Computed values

(SiO2)0.729(B2O3)0.105(GeO2)0.166 glass / r2SCAN+rVV10 (remark: a learned potential made the glass; the cells have voids) / longitudinal wave velocity 4.75 km/s / shear wave speed 2.77 km/s
MgHg2Cd2Se5 (I-4m2) / r2SCAN+rVV10 / bulk modulus B 53 GPa
Sc3Pt2Si4 (C2/m) / r²SCAN / calculated electronic band gap E_g with SOC included 0.00 eV
Nb2RhPt6 (C2/m) / r²SCAN / bulk modulus B 261 GPa
Mg2ZnN2 (I4/mmm) / r²SCAN / d_NN(Zn–N) 1.82 Å / d_NN(Mg–N) 2.15 Å
R-3c AlF3(01-12) on P-3m1 Ge2As2Te5(0001) / r2SCAN+rVV10 with HSE06 band edges / valence band offset ΔE_v (positive if lower in Ge2As2Te5) -8.67 eV / conduction band offset ΔE_c (positive if lower in Ge2As2Te5) 1.63 eV
BaGa2HfCl8 (P2/m) / r2SCAN+rVV10 / hull distance 124 meV atom⁻¹ / atomisation energy per atom 3.99 eV/atom / D_calc 3.51 g cm⁻³ / E_form (SOC) -1.866 eV/atom
CdZnSe2 (R3m), point defect Va_Se, site 3a at 0 0 0.62 / HSE06 / (+2/0) thermodynamic transition level above the valence band edge 0.66 eV / (+2/0) thermodynamic transition level below the conduction band edge 1.07 eV
NaFeAlH6 (P312) / r²SCAN / hull distance 0.0 meV atom⁻¹ / atomisation energy per atom 2.80 eV/atom / D_calc 2.32 g cm⁻³
Ga5P4Sb (R3m) / r²SCAN (remark: doubtful) / phonon thermal conductivity along the c-axis at 300 K 14.99 W/mK
La2Ir2Ga (Immm) / r²SCAN / second-order elastic constant C11 165 GPa / second-order elastic constant C12 75.0 GPa / second-order elastic constant C13 101 GPa / second-order elastic constant C22 173 GPa / second-order elastic constant C23 69.7 GPa / second-order elastic constant C33 144 GPa
MgNiIn4 (1 3 2) (Cmcm), no spin / r²SCAN (remark: perhaps lowered by a distortion) / γ_surf 0.7 J/m^2
CrMnIrSi (F-43m) / r²SCAN / bare conduction-electron plasma energy E_p 1.69 eV / lowest plasmon energy 20.15 eV / solar absorptance α_s (opaque) 50 % / luminous transmittance T_lum for a 10 nm thin film 21 % / ⟨ε_2^inter⟩ (800–2500 nm) 16
Al(001) contact on As-terminated GaAs(001) with Ga replaced by Zn at the interface, 1.56×10¹⁴ per cm² / HSE06 (remark: an idealized interface; the same calculation in r2SCAN failed its lab check on Si and Ge) / Schottky barrier height for electrons 1.22 eV / p-type Schottky barrier height 0.13 eV
α-tetraphosphorus tetrasulfide (C2/c) / r2SCAN+rVV10 / mean atomic volume 23 Å³/atom; vs experimental value: volume = 23.57 Å³/atom (diffraction)
BaGaAlSe4 (P4/nbm), +1.5% biaxial strain in the (001) plane / PBEsol / strain energy E_s 1.914 meV atom⁻¹ / mean in-plane stress (negative in compression) 0.843 GPa
MoSi2N4 monolayer contacted by Co(0001) / r2SCAN+rVV10 / unrelaxed W_sep 0.468 J/m^2 / equilibrium interlayer distance d_eq 3.09 Å / contact work function 5.018 eV / vacuum level shift on adding the 2D layer -1.142 eV
ScZn3InO6 (R3m) / r²SCAN / mean atomic volume 12 Å³/atom
Mg5Ag2 (Ibam) / r²SCAN / intraband plasma frequency 6.46 eV / rms band velocity at the Fermi level 9.49 ×10⁵ m/s / electrical resistivity times electron MFP 12.1 ×10⁻¹⁶ Ω m² / lowest free-carrier plasma energy 6.23 eV / Drude plasma energy (maximum over directions) 6.73 eV / ρλ along the most favorable axis 11.2 ×10⁻¹⁶ Ω m²
K3GdCl6 (P2_1/c) / r2SCAN+rVV10 shifted to the HSE06 gap / long-wavelength limit of the optical refractive index n_∞ 1.58 / ε_∞ 2.49 / real refractive index (589 nm) 1.59 / optical anisotropy Δn in the long-wavelength limit 0.005 / Δn at 589 nm 0.005 / constringence 57
layered perovskite praseodymium titanate / r²SCAN / K/μ 2.04 / longitudinal sound velocity 6.62 km/s / shear sound velocity 3.61 km/s / average elastic wave velocity v_m 4.02 km/s / Debye temperature θ_D 515 K / glass limit of κ_lat 1.4 W/mK
AlVSbO6 (P42nm) / HSE06 / ε_∞ 4.69 / RI 2.17 / refractive index anisotropy (Δn) 0.127 / reflectance in the transparent region below the gap 0.136 / electronic polarizability α_e 11.9 Å³ per formula unit
Nb12MnAl3 (Pmmm) / r²SCAN / local magnetic moment on Mn -3.11 μ_B
Si0.65Sr0.21Al0.14O0.86N0.573 glass / r2SCAN+rVV10 (remark: a learned potential made the glass) / isochoric specific heat capacity from harmonic phonons at 500 K 0.789 J/(g K) / isochoric specific heat capacity from harmonic phonons at 600 K 0.836 J/(g K)